Task: estimate the DFT (r2SCAN) result for YAuSnS3 [Cmcm] (-0.75% biaxial strain in the (001) plane).
Answer: cell volume per atom 24.1 Å^3/atom

Task: estimate the DFT (r2SCAN) result for rutile NbO2 [P42/mnm, no. 136].
Answer: cell volume per atom 11.8 Å^3/atom
As measured, NbO2 (I41/a) has a volume of 11.69 Å³/atom (diffraction).

Q: What does r2SCAN+U+rVV10 give for triclinic CsAg2CrCl8 [P-1, no. 2]?
A: The cell volume per atom is 26.7 Å^3/atom.

Q: What does hybrid DFT (HSE06) give for CrMn3 [Pm-3m]?
A: The cell volume per atom is 10.5 Å^3/atom.

Task: estimate the DFT-PBEsol result for tetragonal MgPd5Te2 [I4/mmm, no. 139].
Answer: cell volume per atom 19.1 Å^3/atom

Task: estimate the DFT (r2SCAN) result for orthorhombic NbVGa [Imma, no. 74].
Answer: cell volume per atom 15.3 Å^3/atom

Task: estimate the r2SCAN+U result for tetragonal Sr2YMn3O8 [P4/mmm, no. 123].
Answer: cell volume per atom 12.2 Å^3/atom

Q: What does DFT (r2SCAN) give for delta-Pd2Al3 [P-3m1, no. 164]?
A: The cell volume per atom is 15.9 Å^3/atom.

Task: estimate the DFT (r2SCAN) result for orthorhombic MoO2F [Imma, no. 74].
Answer: cell volume per atom 14.3 Å^3/atom

Q: What does r2SCAN+rVV10 give for orthorhombic Cu2Te [Pbcm, no. 57] (non-spin-polarized)?
A: The cell volume per atom is 17.1 Å^3/atom.

Task: estimate the DFT-PBEsol result for orthorhombic BiCN2F [Cmcm, no. 63].
Answer: cell volume per atom 12.6 Å^3/atom

Task: estimate the PET-OMat-S (machine-learned potential) result for orthorhombic ordered Cs2AgAs0.5Sb0.5 [Amm2, no. 38].
Answer: cell volume per atom 41.4 Å^3/atom

Task: estimate the DFT (r2SCAN) result for Ca3Ag4Ga4 [Immm].
Answer: cell volume per atom 21.4 Å^3/atom

Q: What does Stillinger-Weber (force field) give for Hg2Cd2Se3Te [P-4m2]?
A: The cell volume per atom is 29.2 Å^3/atom.

Q: What does DFT (r2SCAN) give for LaPt2Si [Cmcm]?
A: The cell volume per atom is 20.0 Å^3/atom.

Q: What does DFT-PBEsol give for tetragonal ordered Ba0.25Sr0.75S [P4/mmm, no. 123]?
A: The cell volume per atom is 28.0 Å^3/atom.